| Crystal | Space group | System | observed | Method | Remark | Result |
|---|---|---|---|---|---|---|
| Ca2PdAu | P21/m | - | - | r²SCAN | - | formation energy relative to the convex hull 0.0 meV/atom; cohesion energy 3.71 eV atom⁻¹; DOS at the Fermi level 0.35 per eV per atom; Sommerfeld parameter γ from the bare DOS at EF 3.28 mJ/(mol K²); mass density 6.57 g/cm³; formation energy per atom including spin-orbit coupling -0.786 eV atom⁻¹ |
| RbGdCuTe3 | Cmcm | - | - | r2SCAN+rVV10 | - | formation energy relative to the convex hull 52 meV/atom; cohesion energy 3.86 eV atom⁻¹; DOS at the Fermi level 0.66 per eV per atom; Sommerfeld parameter γ from the bare DOS at EF 9.30 mJ/(mol K²); mass density 5.83 g/cm³; formation energy per atom including spin-orbit coupling -1.068 eV atom⁻¹ |
| Zr3SnO8 | Immm | - | - | PBEsol | - | αV/3 (300 K) 2.761 10⁻⁶/K; Grüneisen parameter at 300 K 0.656; constant-pressure heat capacity (Cp) at 300 K 232.7 J/(mol K); entropy (298.15 K) 229.2 J/(mol K) |
| Sr2Ni2S5O | Amm2 | - | - | PBEsol+DMFT | - | Sommerfeld constant 10.97 mJ/(mol K²) |
| Zr6PdSe2 | P-62m | 5 GPa | - | PBEsol+DMFT | - | Sommerfeld constant 11.079 mJ/(mol K²) |
| Sr2Pt4ZnSb3 | P-4m2 | - | - | r²SCAN | - | formation energy relative to the convex hull 15 meV/atom; cohesion energy 4.40 eV atom⁻¹; DOS at the Fermi level 0.38 per eV per atom; Sommerfeld parameter γ from the bare DOS at EF 9.0 mJ/(mol K²); mass density 10.3 g/cm³; formation energy per atom including spin-orbit coupling -0.830 eV atom⁻¹ |
| CoNi2Zn(11-20) | R-3m | thickness t = 3.8 Å | - | PBEsol+DMFT | - | Sommerfeld constant 112.40 mJ/(mol K²) |
| Sc3NiRh2In3 | P-62m | - | - | r²SCAN | - | formation energy relative to the convex hull 32 meV/atom; cohesion energy 4.57 eV atom⁻¹; DOS at the Fermi level 0.64 per eV per atom; Sommerfeld parameter γ from the bare DOS at EF 13.59 mJ/(mol K²); mass density 7.49 g/cm³ |
| HfPt5Ge | P4/mmm | - | - | r²SCAN | - | formation energy relative to the convex hull 0.0 meV/atom; cohesion energy 6.42 eV atom⁻¹; DOS at the Fermi level 0.12 per eV per atom; Sommerfeld parameter γ from the bare DOS at EF 1.96 mJ/(mol K²); mass density 17.88 g/cm³; formation energy per atom including spin-orbit coupling -0.859 eV atom⁻¹ |
| RuFe2ZnC | P4/mmm | uniaxial strain ∥ [001]: +2.4% | - | PBEsol+DMFT | - | Sommerfeld constant 86.45 mJ/(mol K²) |
| AuGa2 with 1 of 7 Au atoms replaced by Cu and 6 of 14 Ga atoms by In | - | - | - | r²SCAN | - | ΔV/V on formation from the elements 0.509 %; formation energy -0.216 eV/atom; formation energy relative to competing phases 0.026 eV/atom |
| BaMgGa3 | Cmcm | - | - | r²SCAN | - | formation energy relative to the convex hull 92 meV/atom; cohesion energy 2.81 eV atom⁻¹; DOS at the Fermi level 0.45 per eV per atom; Sommerfeld parameter γ from the bare DOS at EF 5.35 mJ/(mol K²); mass density 4.83 g/cm³ |
| Ca2PI | R-3m | - | - | PET-OMAD-S (machine-learned potential) | - | entropy (298.15 K) 147.68 J/(mol K) |
| amorphous 83SnO2·17In2O3 | - | - | - | r2SCAN+rVV10 | a learned potential made the glass | vibrational entropy S_vib at 300 K 2.43 k_B per atom; energy of zero-point motion 66.8 meV/atom |
| Sr2IrAuN | P4/mmm | - | - | r²SCAN | - | formation energy relative to the convex hull 0.0 meV/atom; cohesion energy 4.57 eV atom⁻¹; DOS at the Fermi level 0.36 per eV per atom; Sommerfeld parameter γ from the bare DOS at EF 4.30 mJ/(mol K²); mass density 8.70 g/cm³; formation energy per atom including spin-orbit coupling -0.776 eV atom⁻¹ |
| NbPt2 | Immm | - | - | PBEsol+DMFT | - | Sommerfeld constant 3.981 mJ/(mol K²) |
| Co2PdAl3 | P-3m1 | - | - | PBEsol+DMFT | - | Sommerfeld constant 22.350 mJ/(mol K²) |
| bcc ruthenium metal (Ru) | - | - | Ru (P63/mmc): Sommerfeld coefficient = 2.95 mJ/(mol K²) (from 1.5 to 4 K, from the heat capacity) | PBEsol+DMFT | - | Sommerfeld constant 6.558 mJ/(mol K²) |
| MnPt3Ga2 | C2/m | - | - | r²SCAN | - | formation energy relative to the convex hull 81 meV/atom; cohesion energy 4.97 eV atom⁻¹; DOS at the Fermi level 0.21 per eV per atom; Sommerfeld parameter γ from the bare DOS at EF 3.00 mJ/(mol K²); mass density 14.63 g/cm³; formation energy per atom including spin-orbit coupling -0.615 eV atom⁻¹ |
| CoPt2Zn8 | Immm | - | - | r²SCAN | - | formation energy relative to the convex hull 42 meV/atom; cohesion energy 2.83 eV atom⁻¹; DOS at the Fermi level 0.30 per eV per atom; Sommerfeld parameter γ from the bare DOS at EF 7.7 mJ/(mol K²); mass density 10.44 g/cm³; formation energy per atom including spin-orbit coupling -0.286 eV atom⁻¹ |
| DyNiAl | P-62m | - | - | r²SCAN | - | formation energy relative to the convex hull 7 meV/atom; DOS at the Fermi level 0.78 per eV per atom; Sommerfeld parameter γ from the bare DOS at EF 5.49 mJ/(mol K²); mass density 7.72 g/cm³ |
| Ir4CoAl5 | P4/mmm | - | - | PBEsol+DMFT | - | Sommerfeld constant 7.26 mJ/(mol K²) |
| Mo5Nb3 | P4/mmm | at the lattice parameters of Ta5Nb3 | - | PBEsol+DMFT | - | Sommerfeld constant 10.264 mJ/(mol K²) |
| Sr2Zn3Al4Ge | P-4m2 | - | - | r²SCAN | - | formation energy relative to the convex hull 52 meV/atom; cohesion energy 2.94 eV atom⁻¹; DOS at the Fermi level 0.28 per eV per atom; Sommerfeld parameter γ from the bare DOS at EF 6.6 mJ/(mol K²); mass density 4.42 g/cm³ |
| Pd12Sn3Te | P4/mmm | - | - | r²SCAN | - | formation energy relative to the convex hull 30 meV/atom; cohesion energy 4.24 eV atom⁻¹; DOS at the Fermi level 0.31 per eV per atom; Sommerfeld parameter γ from the bare DOS at EF 11.8 mJ/(mol K²); mass density 11.27 g/cm³; formation energy per atom including spin-orbit coupling -0.408 eV atom⁻¹ |
| Ti6Sn2O | Fm-3m | (111) surface, 14.3 Å film | - | PBEsol+DMFT | - | Sommerfeld constant 35.055 mJ/(mol K²) |
| CuCo3Pt2 | P2/m | - | - | PBEsol+DMFT | - | Sommerfeld constant 112.98 mJ/(mol K²) |
| BaLaAg2Sb2 | P-3m1 | - | - | r2SCAN+rVV10 | - | formation energy relative to the convex hull 85 meV/atom; cohesion energy 3.95 eV atom⁻¹; DOS at the Fermi level 0.49 per eV per atom; Sommerfeld parameter γ from the bare DOS at EF 6.90 mJ/(mol K²); mass density 7.04 g/cm³; formation energy per atom including spin-orbit coupling -0.885 eV atom⁻¹ |
| VW3C2N2 | P3m1 | - | - | PBEsol+DMFT | - | Sommerfeld constant 5.528 mJ/(mol K²) |
| MoWCo8Pt2 | Pmn21 | 2/2 superlattice | - | PBEsol+DMFT | - | Sommerfeld constant 110.58 mJ/(mol K²) |
| AgCd2GaSe2S2 | Cm | - | - | r2SCAN+rVV10 | - | S_vib(50 K) 64.8 J/(mol K); S_vib(100 K) 137.6 J/(mol K); S_vib(200 K) 246.4 J/(mol K); S_vib(298 K) 319.2 J/(mol K); S_vib(600 K) 454.4 J/(mol K); S_vib(1000 K) 555.2 J/(mol K) |
| Sr2ZnPtO6 | I4/m | - | - | r²SCAN | - | formation energy relative to the convex hull 34 meV/atom; cohesion energy 4.58 eV atom⁻¹; DOS at the Fermi level 0.39 per eV per atom; Sommerfeld parameter γ from the bare DOS at EF 9.3 mJ/(mol K²); mass density 7.12 g/cm³; formation energy per atom including spin-orbit coupling -1.823 eV atom⁻¹ |